DFT results

Task: estimate the hybrid DFT (HSE06) result for Zr3TaO3NS4 (P21).
Answer: calculated minimum vertical gap between the valence and conduction bands 3.30 eV and bandgap calculated with spin–orbit coupling (SOC) 2.97 eV

Task: estimate the r2SCAN+rVV10 result for Ba3Mn2As2Te2 (Pnma).
Answer: atomic volume 31.4 Å³/atom

Q: What does r2SCAN + spin-orbit coupling give for Ag3(PF6)F2 (C222)?
A: The spin-splitting energy ΔE (VB) is 23 meV, the valence-band linear Rashba/Dresselhaus spin-splitting coefficient is 0.12 eV Å and the spin splitting of the conduction band is 0.00 meV.

Q: What does r2SCAN+rVV10 give for the neutral Va(Ga) defect in Cs6GaSb3 (P21/m) (Ga-rich regime) (remark: ends as Sb on Ga's site beside a vacancy of Sb)?
A: The formation energy E_f is 1.89 eV.

Q: What does hybrid DFT (HSE06) give for Sr on La's site in amorphous La2Si2O7 (mean over sites) (remark: this method failed its lab check; a learned potential made the glass)?
A: The E(0/-) - E_VBM is 1.11 eV and the E_CBM - E(0/-) is 4.72 eV.

Q: What does r2SCAN with HSE06 band edges give for the H(i) defect in barium zirconium borate (R-3) (defect formation energy minimized over growth conditions)?
A: The E_f(q = +1, EF = E_VBM) is -1.81 eV and the E_f(q = -1, EF = E_VBM) is 5.34 eV.

Q: What does r2SCAN with HSE06 band edges give for O vacancy in BaHf2O5 (C2/m) (site 4i at 0.3 0 0.62, in the growth that favours it most) (remark: further charges may be stable)?
A: The E_f(q = +2, EF = E_VBM) is -6.58 eV, the E_f(q = +1, EF = E_VBM) is -3.12 eV and the E_f(q = 0, EF = E_VBM) is 1.25 eV.

Task: estimate the vdW-DF2 result for the neutral Va(Ti) defect (6-fold site) in Ti3AlN2 MAX phase (48-atom supercell, elemental reference states) (remark: doubtful: it includes the strain energy of another functional's geometry).
Answer: formation energy E_f 2.65 eV

Task: estimate the DFT (r2SCAN) result for Ir2NiPt2 (R-3m).
Answer: lowest zone-centre optic mode frequency (negative when imaginary) 60.49 cm^-1

Q: What does r2SCAN with HSE06 band edges give for the IrSn–In2AsP(001) interface (remark: this method failed its lab check)?
A: The barrier height ΦBn is -0.01 eV and the barrier height ΦBp is 0.76 eV.

Q: What does r2SCAN+U give for copper metagermanate (P21/c)?
A: The calculated minimum vertical gap between the valence and conduction bands is 2.00 eV.
When CuGeO3 (dehydrated dioptase type, R-3) is measured, the band gap is 3.47 eV (powder, 300 K, UV-VIS reflectance).

Q: What does DFT (r2SCAN) give for YAgGa2Al2 (P-3m1)?
A: The CIELAB lightness L* is 82, the CIELAB red-green coordinate a* is -1, the CIELAB b* (+ yellow, − blue) is 2 and the C* value in CIELAB color space is 2.